DFT results

P-31m BaSb2O6(10-12) on Cmce Ta3I7(001)
functional: r2SCAN+rVV10
work of separation (WoS): 0.24 J/m2
minimum distance across the interface d_min: 2.91 Å
interface dipole potential step ΔV: 0.32 eV

triclinic In3Ga4Sn2 (P-1)
functional: r2SCAN
bare Drude plasma energy: 6.36 eV
minimum Drude plasma frequency over polarization directions: 5.15 eV
ħω of the lowest plasmon: 12.49 eV
plasmonic quality factor −ε1/ε2 at 633 nm: 1.2
solar absorptance of an opaque sample: 18 %
T_vis of a 10 nm film: 12 %

trigonal WSeS (P-3m1)
functional: r2SCAN+rVV10
calculated bandgap: 1.0 eV
experimental value: WSeS (P3m1): optical gap 1.84 eV (film, 1 layer, photoluminescence band centre)

hexagonal GdInO3, Mn replacing In, substituted fraction x = 1/6
functional: OFR2
total spin magnetic moment of the cell: 46 μ_B
largest local magnetic moment (spin contribution): 6.648 μ_B

NaYbS2 (R-3m)
functional: PBEsol
unit-cell edge length a: 3.892 Å
lattice constant c: 19.649 Å
experimental value: a = 3.895, c = 19.831 Å (rhombohedral alpha-NaFeO2 delafossite, hexagonal setting, X-ray diffraction)

Cd4Te3Se (Pmm2), Se on Cd's site, site 1a at 0 0 0
functional: r2SCAN+rVV10 with HSE06 band edges
remark: further charges may be stable
unpaired electron count at charge +1: 1
unpaired electron count at charge 0: 0.00
unpaired electron count at charge -2: 0.00

Sr2TeF2 (I4/mmm), self-trapped electron
functional: r2SCAN
remark: no self-trapped carrier was found
self-trapping energy: 0.00 eV

triclinic V6WCr2 (P-1)
functional: r2SCAN
N(EF): 1.02 per eV per atom

ThCr2Si2-type SrCo2Si2 (I4/mmm), neutral vacant Si site, cell size N_atoms = 25
functional: optB86b-vdW
density of states within about 0.4 eV of the Fermi energy: 0.592 states/eV per atom

tetragonal Y3Ru2Rh (P4/mmm)
functional: r2SCAN
plasma energy: 5.66 eV
square root of the mean-square Fermi velocity: 6.94 ×10⁵ m/s
resistivity–mean free path product (ρλ): 11.2 ×10⁻¹⁶ Ω m²
minimum plasma frequency: 5.48 eV
maximum Drude plasma frequency: 5.75 eV
resistivity scaling figure of merit ρλ for the best axis: 10.4 ×10⁻¹⁶ Ω m²

orthorhombic BaHgSnTe4 (I222), (130) slab
functional: r2SCAN+rVV10
remark: may be polar
surface formation energy: 0.4 J/m2

Sc3Bi2Te (P-3m1)
functional: HSE06
density of states within about 0.4 eV of the Fermi energy: 0.355 states/eV per atom

hexagonal Cu3Sn (P63/mmc)
functional: HSE06
remark: doubtful
density of states within about 0.2 eV of the Fermi energy: 0.191 states/eV per atom

BaMg2S3 (Immm), at 600 K
functional: r2SCAN
median phonon mean free path for heat conduction: 3.2 nm
median velocity of the phonons responsible for heat conduction: 2.7 km s⁻¹
median relaxation time of heat-carrying phonons: 1.6 ps

trigonal Zn6S5Se (P31m)
functional: B3PW91
calculated bandgap: 3.6 eV

GaB4As3PSb (P1), at 3 GPa
functional: HSE06
unit-cell edge length a: 4.972 Å
b-axis lattice constant: 6.038 Å
lattice constant c: 6.051 Å
theoretical density: 5.378 g/cm3
average nearest-neighbour interatomic distance: 2.067 Å
shortest B–neighbor distance in the first coordination shell: 1.965 Å

triclinic C16H14N2O (P-1)
functional: r2SCAN + SOC
spin splitting of the valence band: 0.00 meV
valence-band spin-splitting coefficient α: 0.00 eV Å
spin splitting of the conduction band: 0.00 meV
conduction-band spin-splitting constant α: 0.00 eV Å

bismite (Bi2O3)
functional: r2SCAN
bulk modulus: 54 GPa
experimental value: bulk modulus 85.4 GPa (alpha, monoclinic, powder, 300 K, high-pressure synchrotron XRD)

monoclinic Lu2Hf2O7 (C2/m)
functional: r2SCAN
formation energy relative to the convex hull: 129 meV per atom
energy of cohesion: 7.47 eV/atom
theoretical density: 7.92 g/cm3
E_form (SOC): -3.714 eV/atom
experimental value: Lu2Hf2O7 (disordered fluorite, Fm-3m): density 9.4 g/cm³ (approximate value)

triclinic C10H4Cl2N2S (P-1), at 3 gigapascals
functional: r2SCAN+D3(BJ)
remark: doubtful
me*: 1.64 m0

monoclinic ordered AuTe0.5S0.5 (Cm)
functional: r2SCAN+rVV10
interband absorption onset energy: 0.97 eV
solar absorptance of an opaque sample: 56 %
T_vis of a 10 nm film: 28 %
energy width ΔE of the hyperbolic window: 0.00 eV
mean imaginary dielectric constant ε₂ due to interband transitions at wavelengths of 800 to 2500 nm: 6.6

cubic Y2AgAu (Fm-3m)
functional: r2SCAN
bare Drude plasma energy: 4.50 eV
ħω of the lowest plasmon: 11.72 eV
plasmonic quality factor −ε1/ε2 at 633 nm: 0.64
solar absorptance of an opaque sample: 39 %
T_vis of a 10 nm film: 57 %
mean imaginary dielectric constant ε₂ due to interband transitions at wavelengths of 800 to 2500 nm: 28

monoclinic Na2Ag2US4 (C2/m)
functional: r2SCAN shifted to the HSE06 gap
long-wavelength refractive index: 2.28
high-frequency dielectric constant: 5.20
589 nm refractive index: 2.41
long-wavelength Δn: 0.190
birefringence Δn at 589 nm: 0.261
threshold energy for direct absorption of 1 per micrometer: 2.70 eV

monoclinic Sn2SiF8 (C2/m)
functional: r2SCAN+rVV10 shifted to the HSE06 gap
threshold energy for direct absorption of 1 per micrometer: 5.42 eV
calculated blueshift of the absorption onset from the bandgap: 0.09 eV
threshold energy for direct absorption of 10 per micrometer: 5.81 eV
linear absorption coefficient (direct transitions, 589 nm): 0.00 per μm
limiting efficiency of a 0.5-micrometre-thick solar cell based on the direct absorption spectrum: 0.0 %

MoTe2(0001) (P63/mmc) covered by IrO2(100) (P42/mnm)
functional: r2SCAN+rVV10
remark: this method failed a lab check: work of separation
work of separation (WoS): 0.60 J/m2

La3Ni9Si2 (Immm)
functional: r2SCAN
imaginary dielectric function ε2 (interband only) at 3 eV: 12
imaginary dielectric function ε2 (interband only) at 5 eV: 6.7

W2Mo2S7Se (P3m1)
functional: HSE06+D3(BJ)
atomic volume: 17 Å^3/atom

tetragonal Sc5RhPt4 (P4/mmm)
functional: r2SCAN
n(Sc 3d) per atom summed over filled states: 1.8
EF-referenced center of mass of the occupied Sc 3d partial DOS: -3.04 eV
n(Rh 4d) per atom summed over filled states: 8.4
EF-referenced center of mass of the occupied Rh 4d partial DOS: -2.91 eV
n(Pt 5d) per atom summed over filled states: 9.0
EF-referenced center of mass of the occupied Pt 5d partial DOS: -3.85 eV

rhombohedral KZn2(BO3)Cl2 (R32), Li replacing Zn, optimal growth conditions for forming the defect
functional: r2SCAN with HSE06 band edges
remark: further charges may be stable
formation energy at the VBM for charge state 0: 1.56 eV
formation energy at the VBM for charge state -1: 3.27 eV

hexagonal La3AgSiSe7 (P63), vacant Ag site, optimal growth conditions for forming the defect
functional: r2SCAN with HSE06 band edges
formation energy at the VBM for charge state 0: 0.48 eV
formation energy at the VBM for charge state -1: 1.05 eV

triclinic Ba12FeRu3O28 (P1)
functional: r2SCAN
atomic volume: 16 Å^3/atom

HfAuIn (F-43m), carriers: electrons
functional: HSE06 with spin-orbit coupling where it matters, over all directions
me*: 0.37 m0